First-principles data

r2SCAN+rVV10 with HSE06 band edges predicts that the interface between Rh(001) and rock salt-type LiF(001) has an electron barrier height of 6.81 eV.

r2SCAN predicts that rhodium zirconium silicide (Rh$_{2}$ZrSi) (space group Cmcm) has an electronic DOS at the Fermi energy of 0.52 per eV per atom.

r2SCAN predicts that AgGaOS (space group P21/c) has a principal EFG component V$_{zz}$ at the Ag site of 13.1 ×10²¹ V/m², an electric field gradient asymmetry η at the silver nucleus of 0.71, a principal EFG component V$_{zz}$ at the Ga site of 7.37 ×10²¹ V/m², an electric field gradient asymmetry η at the gallium nucleus of 0.75, a modulus of the gallium nuclear quadrupole coupling e²Qq/h of 30.5 MHz and a frequency of the uppermost Ga NQR line of 16.6 MHz.

HSE06 + spin-orbit coupling gives AlN/GaN on Al0.5Ga0.5N(0001) (remark: this method failed a lab check: barrier for holes) a valence band offset (first layer relative to the second layer) of -0.691 eV. Measurements on the interface of AlN with GaN (wurtzite) find a valence band offset of 0.6 eV (GaN's edge is the higher, film, GaN grown on AlN, c-plane sapphire substrate, XPS).

r2SCAN predicts that bismuth gallium vanadium oxide (BiGaV$_{2}$O$_{8}$) (space group P$\bar{3}$m1) (remark: has imaginary modes; without LO-TO splitting) has a maximum zone-center phonon frequency (no LO-TO splitting) of 971 cm-1.

r2SCAN predicts that gold iridium sulfide (AuIrS$_{2}$) (space group P6$_{3}$/mmc) (at 600 K) has a phonon frequency below which 50% of the heat is carried for a grain size of 100 nm of 86 cm-1 and a phonon frequency below which 90% of the heat is carried for a grain size of 100 nm of 156 cm-1.

PBEsol gives ZrAuCu$_{4}$ intermetallic (space group P6/mmm) (remark: without LO-TO splitting) a maximum zone-center phonon frequency (no LO-TO splitting) of 234 cm-1.

r2SCAN predicts that antifluorite dimagnesium germanide (space group Fm$\bar{3}$m) has a magnetic moment per atom of 0.00 μB/atom.

r2SCAN with HSE06 band edges predicts that a fluorine-on-sulfur substitution in calcium copper sulfide (CaCu$_{2}$S$_{2}$) (space group P$\bar{3}$m1) has an E(-1/+1) - E$_{VBM}$ of 1.74 eV and an E$_{CBM}$ - E(-1/+1) of 0.68 eV.

HISS gives IrGaAl2 (space group Cmcm) a mean density of states in a window of roughly ±0.2 eV centred on E$_{F}$ of 0.128 states/eV per atom.

r2SCAN+rVV10 predicts that H$_{2}$O$_{4}$RhTl (space group Pm) has a bulk modulus B$_{0}$ of 111 GPa.

PBEsol gives Si2Ge3C (space group Imm2) a formation energy per atom of 0.30 eV atom⁻¹.

r2SCAN+rVV10 predicts that melt-quenched amorphous Hf$_{0.51}$Ti$_{0.49}$O$_{x}$ (remark: a learned potential made the glass) has a dens. of 6.911 g/cm^3, a Young's modulus of 122.311 GPa, a mean cation coordination number of 6.080, a mean bond length ⟨d⟩ of 2.031 Å and an energy of formation from the elements of -3.513 eV atom⁻¹.

r2SCAN + spin-orbit coupling predicts that cadmium aluminum bismuth telluride (CdAlBiTe) (space group R3m) (remark: The undoped crystal's own electrons and holes change the coefficient by 10 μV/K or more up to 10¹⁸ per cm³ at 300 K, up to 10¹⁹ at 600 K and up to 10¹⁹ at 900 K, and the second set's often at heavier doping and lower temperature too. Those values, of which some even have their sign reversed, hang on the gap, and on giving electrons and holes the same relaxation time. r2SCAN can close a real gap. HSE06 gives these bands a gap of 0.08 eV) has a S$_{undoped}$(300 K) of -31 μV K⁻¹, a S$_{undoped}$(600 K) of -44 μV K⁻¹ and a S$_{undoped}$(900 K) of -52 μV K⁻¹.

r2SCAN+U+rVV10 gives potassium manganese indium bromide (K$_{3}$MnIn$_{3}$Br$_{8}$) (space group R$\bar{3}$m) a formation energy per atom of -1.29 eV atom⁻¹.

r2SCAN predicts that F$_{2}$O$_{3}$Sr$_{4}$ (space group C2/m) has a highest polar LO phonon frequency of 471 cm-1.

r2SCAN predicts that SrIrAlSi2 (space group I-4m2, no. 119) has a principal EFG component V$_{zz}$ at the Sr site of -1.41 ×10²¹ V/m², an electric field gradient asymmetry η at the strontium nucleus of 0.00, a modulus of the strontium nuclear quadrupole coupling e²Qq/h of 10.4 MHz, a frequency of the uppermost Sr NQR line of 1.73 MHz, a principal EFG component V$_{zz}$ at the Al site of -0.46 ×10²¹ V/m² and an electric field gradient asymmetry η at the aluminum nucleus of 0.00.

r2SCAN predicts that CrNi$_{12}$Ga$_{3}$ intermetallic (space group P4/mmm) has a magnetic moment per atom of 0.05 μB/atom.

HSE06 predicts that zirconium copper silicide (ZrCu$_{2}$Si$_{2}$) (space group Fmmm) has a mean density of states in a window of roughly ±0.4 eV centred on E$_{F}$ of 0.177 states/eV per atom.

r2SCAN gives B1 lead monotelluride a mean atomic volume of 34.9 Å³/atom. Measurements on it find a volume of 33.90 Å³/atom (diffraction).

r2SCAN predicts that Sc2Ni4ZnGa3 (space group P-4m2) has an imaginary part of the interband dielectric function at 0.5 eV of 85, an imaginary part of the interband dielectric function at 0.75 eV of 72, an imaginary part of the interband dielectric function at 1 eV of 44, an imaginary part of the interband dielectric function at 1.25 eV of 25, an imaginary part of the interband dielectric function at 1.5 eV of 18 and an imaginary part of the interband dielectric function at 2 eV of 14.

r2SCAN+rVV10 with HSE06 band edges gives the interface between TiAl(101) and orthorhombic perovskite-type YAlO$_{3}$(100) an electron barrier height of 2.67 eV.

PBEsol gives IrRh intermetallic (space group P$\bar{6}$m2) a mean atomic volume of 13.8 Å³/atom.

r2SCAN predicts that copper nickel selenide (Cu$_{3}$Ni$_{3}$Se$_{8}$) (space group R$\bar{3}$m) has a site-projected magnetic moment of Ni of 0.54 μ_B.